Measured properties

According to lab measurements, K2OsCl4O2 (I4/mmm, 18 atoms per cell, diffraction) has a conventional cell volume of 427.7 Å³.

According to lab measurements, BaCo2(AsO4)2 (R-3, hexagonal axes, Z = 3, 4.2 K) has a conventional cell volume of 503.4 Å³.

According to lab measurements, H6C4N2O (C2/c, 104 atoms per cell, 100 K, diffraction) has a conventional cell volume of 953.2 Å³.

In the laboratory, CrSi2 (C40 (CrSi2 type), P6222, Z = 3) shows a conventional cell volume of 108.2 Å³.

In the laboratory, GdPt2Ge2 (CeAl2Ga2 type, I4/mmm, 10 atoms per cell) shows a conventional cell volume of 185.7 Å³.

In the laboratory, NaGaO2 (Pbca, Z = 16, 295 K, diffraction) shows a conventional cell volume of 834.3 Å³.

In the laboratory, CeSiO4 (I41/amd, 24 atoms per cell, 295 K, synchrotron powder XRD) shows a conventional cell volume of 298.9 Å³.

According to lab measurements, Co21Sb2B6 (Cr23C6 type (tau), Fm-3m, 116 atoms per cell) has a conventional cell volume of 1189 Å³.

According to lab measurements, Li6YB3O9 (P21/c, Z = 4, diffraction) has a conventional cell volume of 748.7 Å³.

In the laboratory, TiCuNi2 (alloy, I4/mmm, 8 atoms per cell) shows a conventional cell volume of 97.26 Å³.

According to lab measurements, C6O2NBrF4 (Pna21, 56 atoms per cell, 93 K, diffraction) has a conventional cell volume of 761.6 Å³.

In the laboratory, RbCl (Fm-3m, Z = 4, 293 K) shows a conventional cell volume of 286.2 Å³.

According to lab measurements, CdSe (wurtzite, P63mc, Z = 2, 298 K) has a conventional cell volume of 112.2 Å³.

According to lab measurements, TiCo2 (C15, Fd-3m, 24 atoms per cell) has a conventional cell volume of 304.8 Å³.

In the laboratory, CeGa8Pd3 (R-3m, hexagonal axes, Z = 9, 293 K, diffraction) shows a conventional cell volume of 1836 Å³.

In the laboratory, Gd3AlN (Pm-3m, Z = 1, X-ray powder diffraction) shows a conventional cell volume of 112.1 Å³.